Computed values

Heusler Co2MnTi by PET-OMat-S (machine-learned potential) (remark: without LO-TO splitting) => highest optical phonon frequency at Γ 253 cm^-1
WMn4Al (space group F-43m) by r2SCAN meta-GGA (remark: doubtful; without LO-TO splitting) => highest optical phonon frequency at Γ 421 cm^-1
Ba2N (dibarium nitride) (space group R-3m, no. 166) by r²SCAN+D3(BJ) (remark: without LO-TO splitting) => highest optical phonon frequency at Γ 340 cm^-1
CdTe (cadmium telluride), -2% biaxial strain in the (110) plane by r2SCAN meta-GGA (remark: without LO-TO splitting) => highest optical phonon frequency at Γ 142 cm^-1 [lab value: unstrained CdTe (F-43m): highest zone-centre phonon = 141 cm⁻¹ (Raman scattering)]